Calculated properties

compound	space group	case	experiment	theory	mean atomic volume [Å³/atom]
germanium selenide (GeSe)	P63/mmc, no. 194	(10-10) biaxial strain, ε = +1.2%	unstrained GeSe (Pnma): volume 22.91 Å³/atom (diffraction)	MACE-MPA-0 (machine-learned potential)	23.4
Ba3CaAm2O9	P-3m1	-	-	r2SCAN	16.3
potassium lithium oxide (KLiO)	Cmce, no. 64	-	-	mBEEF	14.8
ruthenium iridium oxide (Ru2IrO5)	C2/c, no. 15	-	-	r2SCAN	10.8
Ba-Sr-Ca compound BaSr2Ca3	P4/mmm, no. 123	-	-	PBEsol	46.9
Y-Ag-In compound Y5Ag2In	I4/mcm, no. 140	-	-	r2SCAN	27.3
vanadium manganese boride (VMnB3)	Cmcm, no. 63	-	-	r2SCAN	8.3
Pd-Ni-Ag-In compound PdNiAgIn2	P3m1, no. 156	at p = 8 GPa	-	MACE-MPA-0 (machine-learned potential)	17.4
KCoFe(PO4)2	P21/c, no. 14	-	-	r²SCAN+U	12.9
copper gold oxide (Cu2Au4O3)	R-3m, no. 166	-	-	r2SCAN	13.2
Fe-Ni-Ga compound Fe5NiGa2	I4/mmm, no. 139	-	-	PBEsol	11.5
magnesium zinc selenide (MgZnSe2)	R3m, no. 160	(10-10) biaxial strain, ε = +2.4%	-	PET-MAD-S 1.6+D3(BJ) (machine-learned potential)	24.7
cadmium hafnium oxide (Cd2HfO4)	C2/m, no. 12	(001) biaxial strain, ε = +1.5%	-	PBEsol	13.7
Co3Si2	R-3m	-	-	MACE-MPA-0 (machine-learned potential)	12.0
TaMo2N	P4/nmm	-	-	r2SCAN	13.2
potassium thorium copper sulfide (K2ThCu2S4)	C2/m, no. 12	at p = 3 GPa	-	r2SCAN	21.8
SbAsTe3	P21/m	-	-	r²SCAN+rVV10	31.1
La-Sc compound La2Sc3	R-3m, no. 166	-	-	r2SCAN	29.1
Fe-Ni-Pd compound FeNi2Pd6	P-3, no. 147	-	-	r2SCAN	13.9
Y6Bi2As3Te	C2/m, no. 12	-	-	r²SCAN+rVV10	27.3
La4N2O3	C2/m, no. 12	(001) biaxial strain, ε = +0.8%	-	PBEsol	18.9
TiS2	P42/mnm	at 4 GPa	TiS2 (C2/m) at ambient pressure: volume 39.12 Å³/atom (diffraction)	PET-MAD-S 1.6 (machine-learned potential)	18.6
Co-Ag-Sn compound CoAgSn4	P4/mmm, no. 123	-	-	PBEsol	21.9
gamma-tellurium dioxide	-	-2.4% uniaxial deformation along [100]	unstrained TeO2 (P212121): volume 15.23 Å³/atom (diffraction)	r²SCAN+rVV10	14.9